Calculated properties

According to DFT-LDA, InAl2P2N (I-4m2) has an electron effective mass m* of 0.09 m0.
At the GGA-PBEsol level, monoclinic ZrO2 (P21/c) shows an electron effective mass m* of 1.40 m0.
According to GGA-PBEsol, HfSiC2 (No. 156) has an electron effective mass m* of 0.34 m0.
At the GGA-PBEsol level, B3 aluminium arsenide (at 0.5 GPa) shows an electron effective mass m* of 0.31 m0. Measurements on AlAs (zinc blende, F-43m) at ambient pressure find an electron mass of 0.71 m_e (density-of-states).
At the GGA-PBEsol level, cubic zinc telluride (-1.5% biaxial strain in the (110) plane, other dimensions held) shows an electron effective mass m* of 0.09 m0. In the lab, unstrained ZnTe (cubic, F-43m) shows an electron mass of 0.122 m_e.
According to r2SCAN+rVV10, RbMgBO3 (No. 194) has an electron effective mass m* of 0.41 m0.
According to DFT-LDA, cubic gallium monophosphide has an electron effective mass m* of 0.31 m0. In the lab, it shows an electron mass of 0.25 m_e (n-type, cyclotron mass, B along [100], pulsed-field cyclotron resonance).
According to GGA-PBEsol, Al7Te10 (R32) has an electron effective mass m* of 0.77 m0.
According to SCAN, hexagonal zinc monosulfide has an electron effective mass m* of 0.20 m0. In experiments on it, the electron mass is 0.28 m_e (experimental value quoted from Madelung's 1992 compilation).
According to GGA-PBEsol, MgCd2Se3 (No. 44) has an electron effective mass m* of 0.11 m0.
According to revPBE, GaBNP (No. 156) (+1.5% biaxial strain in the (0001) plane) has an electron effective mass m* of 0.24 m0.
At the rSCAN level, rock-salt BaSe (Fm-3m) shows an electron effective mass m* of 0.42 m0.
At the r²SCAN level, Pb2MgO5 (No. 63) shows an electron effective mass m* of 0.23 m0.
According to r²SCAN, lithium aluminum diselenide (LiAlSe2) (No. 122) has an electron effective mass m* of 0.41 m0.
At the GGA-PBEsol level, geikielite (MgTiO3) (R-3) (remark: doubtful) shows an electron effective mass m* of 3.60 m0.
According to WC, half-Heusler ZrNiGe (F-43m) has an electron effective mass m* of 0.66 m0.